Calculated properties

Within r2SCAN+rVV10, monoclinic K3Ce2HfS6 [C2/m, No. 12] is found to have an energy above the convex hull of 45 meV atom⁻¹, an atomisation energy per atom of 5.01 eV atom⁻¹, a N(EF) of 0.48 per eV per atom, an unenhanced Sommerfeld coefficient γ of 13.6 mJ/(mol K²), a density of 4.13 g cm⁻³ and a ΔHf (incl. SOC) of -1.961 eV atom⁻¹.
monoclinic La3GaSi [P21/m, No. 11] was studied in r2SCAN, where its energy above the convex hull equals 47 meV atom⁻¹, its atomisation energy per atom equals 4.47 eV atom⁻¹, its N(EF) equals 0.54 per eV per atom, its unenhanced Sommerfeld coefficient γ equals 6.35 mJ/(mol K²) and its density equals 6.08 g cm⁻³.
monoclinic Pd4Pt3Ga [C2/m, No. 12] was studied in r2SCAN, where its energy above the convex hull equals 58 meV atom⁻¹, its atomisation energy per atom equals 4.75 eV atom⁻¹, its N(EF) equals 1.14 per eV per atom, its unenhanced Sommerfeld coefficient γ equals 21.44 mJ/(mol K²), its density equals 15.01 g cm⁻³ and its ΔHf (incl. SOC) equals -0.204 eV atom⁻¹.
rhombohedral Zn7In6 [R-3m, No. 166] was studied in r2SCAN, where its energy above the convex hull equals 60 meV atom⁻¹, its atomisation energy per atom equals 1.85 eV atom⁻¹, its N(EF) equals 0.32 per eV per atom, its unenhanced Sommerfeld coefficient γ equals 9.9 mJ/(mol K²) and its density equals 7.09 g cm⁻³.
Within r2SCAN, tetragonal MnCuAu2 [P4/mmm, No. 123] is found to have an energy above the convex hull of 23 meV atom⁻¹, an atomisation energy per atom of 3.69 eV atom⁻¹, a N(EF) of 0.31 per eV per atom, an unenhanced Sommerfeld coefficient γ of 2.88 mJ/(mol K²), a density of 13.74 g cm⁻³ and a ΔHf (incl. SOC) of -0.215 eV atom⁻¹.
monoclinic Zr6Ir5Pd [P2/m, No. 10] was studied in r2SCAN, where its energy above the convex hull equals 99 meV atom⁻¹, its atomisation energy per atom equals 6.99 eV atom⁻¹, its N(EF) equals 0.66 per eV per atom, its unenhanced Sommerfeld coefficient γ equals 18.6 mJ/(mol K²), its density equals 12.48 g cm⁻³ and its ΔHf (incl. SOC) equals -0.828 eV atom⁻¹.
Within r2SCAN, ZrFe2CP [Cmcm] is found to have an energy above the convex hull of 53 meV atom⁻¹, an atomisation energy per atom of 5.78 eV atom⁻¹, a N(EF) of 0.53 per eV per atom, an unenhanced Sommerfeld coefficient γ of 6.20 mJ/(mol K²) and a density of 6.74 g cm⁻³.
Within r2SCAN, KCo2As2 [I4/mmm] is found to have an energy above the convex hull of 0.0 meV atom⁻¹, an atomisation energy per atom of 3.58 eV atom⁻¹, a N(EF) of 0.36 per eV per atom, an unenhanced Sommerfeld coefficient γ of 4.20 mJ/(mol K²) and a density of 5.33 g cm⁻³. Measurements on it find a Sommerfeld coefficient of 6.9 mJ/(mol K²) (below 5 K, from the heat capacity, on a single crystal).
Ba4LuRe2O12 [R-3m] was studied in r2SCAN, where its energy above the convex hull equals 0.0 meV atom⁻¹, its atomisation energy per atom equals 6.04 eV atom⁻¹, its N(EF) equals 0.27 per eV per atom, its unenhanced Sommerfeld coefficient γ equals 12.2 mJ/(mol K²), its density equals 7.83 g cm⁻³ and its ΔHf (incl. SOC) equals -2.784 eV atom⁻¹.
Within r2SCAN, rhombohedral Zr3NbV8 [R3m, No. 160] is found to have an energy above the convex hull of 64 meV atom⁻¹, an atomisation energy per atom of 5.02 eV atom⁻¹, a N(EF) of 1.53 per eV per atom, an unenhanced Sommerfeld coefficient γ of 43.2 mJ/(mol K²) and a density of 6.50 g cm⁻³.
Within r2SCAN+U, cubic Y2Fe2O7 [Fd-3m, No. 227] is found to have an energy above the convex hull of 33 meV atom⁻¹, a N(EF) of 0.17 per eV per atom, an unenhanced Sommerfeld coefficient γ of 4.4 mJ/(mol K²) and a density of 5.30 g cm⁻³.
Within r2SCAN, tetragonal HfTaSi [I4/mmm, No. 139] is found to have an energy above the convex hull of 41 meV atom⁻¹, an atomisation energy per atom of 7.03 eV atom⁻¹, a N(EF) of 0.38 per eV per atom, an unenhanced Sommerfeld coefficient γ of 2.70 mJ/(mol K²), a density of 12.11 g cm⁻³ and a ΔHf (incl. SOC) of -0.705 eV atom⁻¹.
hexagonal RbAu4In6 [P-6m2, No. 187] was studied in r2SCAN, where its energy above the convex hull equals 4 meV atom⁻¹, its atomisation energy per atom equals 2.95 eV atom⁻¹, its N(EF) equals 0.32 per eV per atom, its unenhanced Sommerfeld coefficient γ equals 8.1 mJ/(mol K²), its density equals 9.99 g cm⁻³ and its ΔHf (incl. SOC) equals -0.333 eV atom⁻¹.
MnFeSi [P3m1] was studied in r2SCAN, where its energy above the convex hull equals 133 meV atom⁻¹, its atomisation energy per atom equals 4.41 eV atom⁻¹, its N(EF) equals 0.32 per eV per atom, its unenhanced Sommerfeld coefficient γ equals 2.28 mJ/(mol K²) and its density equals 7.21 g cm⁻³.
Within r2SCAN, orthorhombic La3AgGa [Cmcm, No. 63] is found to have an energy above the convex hull of 45 meV atom⁻¹, an atomisation energy per atom of 3.86 eV atom⁻¹, a N(EF) of 0.88 per eV per atom, an unenhanced Sommerfeld coefficient γ of 10.35 mJ/(mol K²) and a density of 6.64 g cm⁻³.
Ba2Pt3Zn6 [P-62m] was studied in r2SCAN, where its energy above the convex hull equals 89 meV atom⁻¹, its atomisation energy per atom equals 3.23 eV atom⁻¹, its N(EF) equals 0.38 per eV per atom, its unenhanced Sommerfeld coefficient γ equals 9.8 mJ/(mol K²), its density equals 9.01 g cm⁻³ and its ΔHf (incl. SOC) equals -0.482 eV atom⁻¹.